DFT results

BEEF-vdW gives Cr1 Mo1 Pt8 (space group P4/m, tetragonal) (remark: doubtful: the cell isn't fully relaxed) a magnetic moment per atom of 0.20 μB/atom.
When BeAl2O4 (Pnma) is measured, a = 9.396, b = 5.471, c = 4.424 Å (298 K, diffraction, on the paper's own axes). AM05 gives olivine-type BeAl2O4 a unit-cell edge length a of 9.432 Å, a cell length b of 5.490 Å and a c lattice constant of 4.438 Å.
r2SCAN gives Fe1 La2 N3 Si1 Ti1 (space group P4/nmm, tetragonal) (non-spin-polarized) a volumetric mass density of 6.06 g cm⁻³, a cohesive energy of 5.84 eV/atom and an electronic DOS g(EF) of 0.288 per eV per atom.
r2SCAN+rVV10 predicts that ordered Mg0.5Cd0.25Zn0.25Se (space group I-42m, tetragonal) (300 K) has a κL ∥ a (within one 100 nm grain) of 3.8 W/(m K), a κL along b in a single 100 nm grain of 3.8 W/(m K) and an intragrain lattice thermal conductivity along c for a grain size of 100 nm of 2.9 W/(m K).
r2SCAN gives Ca3Y4S8 (space group C2/m) an unscreened Drude plasma energy of 3.51 eV, a minimum unscreened plasma energy over polarizations of 3.23 eV, an energy of the lowest plasmon mode of 1.66 eV, an extent of the optically clear region above the plasmon energy of 2.09 eV, a solar energy absorption of an opaque layer of 65 % and a T_vis of a 10 nm film of 93 %.
PBEsol gives a 2D sheet of S1 Se1 Ti1 (uniaxial strain of +2% in the sheet plane, transverse to the shortest primitive vector) an energy relative to the unstrained structure of 2.474 meV per atom and a uniaxial membrane stress (negative in compression) of 1.410 N/m.
HSE06 predicts that Sn on As's site in As2Se3 (space group C2/m) (site 4i at 0.3 0 0.86) (remark: further charges may be stable) has a (+1/-1) charge transition level above the VBM of 0.84 eV and a (+1/-1) charge transition level below the CBM of 0.17 eV.
r2SCAN+rVV10 shifted to the HSE06 gap gives As2 Ba2 Zn1 (space group Cmc2_1, orthorhombic) a calculated optical absorption onset relative to Eg of 0.59 eV, a direct absorption onset at α = 10 μm⁻¹ of 1.84 eV, an absorption coefficient at 589 nm from direct transitions of 15 per μm and a maximum theoretical PV efficiency for a 0.5-micrometer-thick absorber (direct absorption only) of 15.2 %.
r2SCAN predicts that K2NaBi (space group P63/mmc) (-3% biaxial strain in the (0001) plane, other dimensions held) has a frequency of the lowest Γ-point optical mode (negative values denote imaginary frequencies) of 33.05 cm^-1.
r2SCAN predicts that Zr3Bi (space group P21/m) has a stiffness coefficient c44 of 62.4 GPa, a stiffness coefficient c55 of 42.5 GPa, a stiffness coefficient c66 of 61.9 GPa, a stiffness coefficient c15 of -6.5 GPa, a stiffness coefficient c25 of -5.1 GPa and a stiffness coefficient c35 of -18.6 GPa.
r2SCAN predicts that Hf2 S2 Se4 Ti1 (space group P-3m1, trigonal) has an average DOS within approximately ±0.4 eV of the Fermi level of 0.212 states/eV per atom.
r2SCAN+rVV10 and r2SCAN gives TlPrTe2 (space group R-3m) an electron Fröhlich coupling constant of 1.56, an electron polaron binding energy of 25 meV, an electron polaron effective mass of 0.80 mₑ, a dimensionless Fröhlich hole–phonon coupling constant of 0.827, a binding energy E_pol of a hole polaron of 13 meV and a hole polaron effective mass of 0.24 mₑ.